DFT results

Formula	Space group	expt.	Theory	Result
LaNbO4	I41/amd	LaNbO4 (monoclinic fergusonite, C2/c): band gap 4.35 eV (powder, UV-vis diffuse reflectance)	EV93	calculated band gap E_g 4.50 eV
trigonal KAgPtF6	P-31c, No. 163	-	DFT-r2SCAN	calculated min. direct gap 2.46 eV; calculated fundamental gap including spin–orbit effects 2.33 eV